Compound	Symmetry	Case	experimental value	Method	Remark	Result
Tb2Ti2O5S2	I4/mmm	Mg-on-Tb substitution	-	HSE06	further charges may be stable; 4f levels left out	(0/−1) CTL above the VBM 0.00 eV; (0/−1) CTL below the CBM 1.89 eV
Sc2PtAs	Amm2	-	-	r2SCAN	-	EFG Vzz (As) -7.03 ×10²¹ V/m²; asymmetry parameter of the electric field gradient at As 0.24; absolute value of eQV_zz/h at the arsenic nucleus 52.9 MHz; frequency of the uppermost As NQR line 26.7 MHz
InTiSbO6	P-31c	-	-	r2SCAN	-	average volume per atom 11.7 Å³/atom
Au3Al	Immm	-	-	r2SCAN	-	width of the hyperbolic region 0.00 eV; average interband ε₂ between 800 and 2500 nm 39
PdSb	P21/m	-	-	r2SCAN	-	unscreened Drude plasma frequency ħω_p 6.80 eV; minimum unscreened ħω_p over polarizations 5.73 eV; energy of the lowest plasmon mode 16.18 eV; LSPR quality factor −ε′/ε″ (λ = 633 nm) 0.69; total solar absorptance of an opaque surface 28 %; visible transmittance T_vis at a film thickness of 10 nm 22 %
Y5Pd6	Cmmm	-	-	r2SCAN	-	mean Y Bader volume 16.1 Å3; mean Pd Bader volume 26.8 Å3
Cu5ZnGaAl2	Cmc21	-	-	r2SCAN	-	N(EF) 0.28 per eV per atom
α-Al2O3	R-3c	Ca on Al's site next to a vacancy of Al	-	PBE0	Ca_Al–v_Al(+2) can rearrange into a lower defect; the host may rearrange around Ca_Al–v_Al(+2); Ca_Al–v_Al can rearrange into a lower defect; v_Al(+2) can rearrange into a lower defect; the host may rearrange around v_Al(+2); v_Al can rearrange into a lower defect	complex binding energy (energy cost of separating the pair) for Ca_{Al}^0 + V_{Al}^+2 -> (Ca_{Al}–V_{Al})^+2 1.42 eV
NaPr(SeO4)2	P-1	N-on-O substitution, site 2i at 0.27 0.8 0.98, in equilibrium with the phases into which the crystal would decompose	-	r²SCAN with HSE06 band edges	further charges may be stable	E_form (EF at midgap) 4.18 eV
Ge2SiS4	P21/c	-	-	r²SCAN+rVV10	-	mean Ge Bader volume 20.8 Å3; mean Si Bader volume 5.6 Å3; mean S Bader volume 28.9 Å3
(110)-oriented W3Al surface	P4/mmm	-	-	r2SCAN	-	work function 5.00 eV
Zr5Sb3N	P63/mcm	-	-	r2SCAN	-	volume-normalized absorption cross section of a small nanosphere in water (400–700 nm) 15 μm²/μm³; volume-normalized absorption cross section of a small nanosphere in water (700–1350 nm) 4.7 μm²/μm³
AcHgO6I	P312	+3% biaxial strain in the (0001) plane, other dimensions held	-	r2SCAN	without LO-TO splitting	highest-frequency Γ mode without LO–TO splitting 669 1/cm
LiHSe	P-1	on the lattice of InHSe	-	rVV10	-	lowest zone-center optical phonon frequency (negative if imaginary) -70.09 1/cm
BaBi2B4O10	P21/c	Pb on Bi's site, site 4e at 0.27 0.65 0.63, in the growth that favours it most	-	r²SCAN with HSE06 band edges	-	defect formation energy at the valence band maximum (q = 0) 0.75 eV; defect formation energy at the valence band maximum (q = -1) 2.25 eV
MgAl2SiN4	I-42m	-	-	r2SCAN	-	average volume per atom 10.5 Å³/atom
Sr2Rh3CuSn4	P-4m2	-	-	r2SCAN	-	number of 5p electrons per tin atom in filled states 2.9; occupied Sn 5p band centre relative to EF -2.89 eV
Na3Au3H4F2	Cm	-	-	r2SCAN	-	lowest zone-center optical phonon frequency (negative if imaginary) 20.18 1/cm; average ε∞ 4.486; long-wavelength index of refraction (isotropic average) 2.118
Rb2CO3 (rubidium carbonate)	P21/c	CB electrons	-	HSE06 + SOC	-	Seebeck coefficient (1e+18 cm⁻³ doping, 600 K) -509 μV/K; Seebeck coefficient (1e+19 cm⁻³ doping, 600 K) -313 μV/K; Seebeck coefficient (1e+20 cm⁻³ doping, 600 K) -136 μV/K
Sc2Ni6B	Fm-3m	-	-	mBEEF	doubtful: the average over energy may be far from the value at the Fermi level itself, and can even change the other way	electronic DOS in a window of about ±0.4 eV centered on the Fermi energy 0.461 states/eV per atom
(101)-oriented Hf2Cr2C3 surface	C2/m	-	-	r2SCAN	-	work function 3.86 eV
C15 LaPt2	-	-	volume = 19.58 Å³/atom (diffraction)	rVV10	-	average volume per atom 21.0 Å³/atom
La2RhCu3Sb4	P-4m2	-	-	r2SCAN	-	average volume per atom 21.9 Å³/atom
MnVTe3	P21/m	-	-	r²SCAN+rVV10	-	total magnetic moment per atom 1.20 μB per atom
Y2FeC2	C2/m	neutral C monovacancy (next to 2 Fe), 30-atom cell, from the pure elements	-	r2SCAN	doubtful	E_f 1.21 eV
CuMg14NiO16	Pmmm	-	-	r²SCAN+U	-	energy above the convex hull 12 meV/atom; D_calc 4.01 g/cm³
WO3	P4/nmm	-	-	HSE06 + SOC	-	Sa (undoped, 900 K) -684 μV/K
Ca2P2Se6	P21/c	at 600 K	-	r2SCAN	-	frequency below which phonons contribute 50% of κL in 100 nm grains 33 1/cm; frequency below which phonons contribute 90% of κL in 100 nm grains 106 1/cm
Ga4AlSb5	R3m	neutral Al vacancy, Al-rich	-	r²SCAN+rVV10	-	E_f 2.47 eV
Ag (100) (Fm-3m) grown on SrIn2O4 (100) (Pnma)	-	-	-	r²SCAN+rVV10	-	minimum atom–atom distance between film and substrate 2.20 Å; interface dipole potential -0.549 eV
NaYNiH6	F-43m	-	-	r2SCAN	-	number of 4d electrons per yttrium atom in filled states 2.0; occupied Y 4d band centre relative to EF -4.47 eV; number of 3d electrons per nickel atom in filled states 8.7; occupied Ni 3d band centre relative to EF -3.99 eV; number of 1s electrons per hydrogen atom in filled states 1.3; occupied H 1s band centre relative to EF -5.56 eV
Cu3Au-type Mg3In	-	-	-	r2SCAN	-	N_5s(EF) of In in states/(eV·In atom) 0.059; N_5p(EF) of In in states/(eV·In atom) 0.64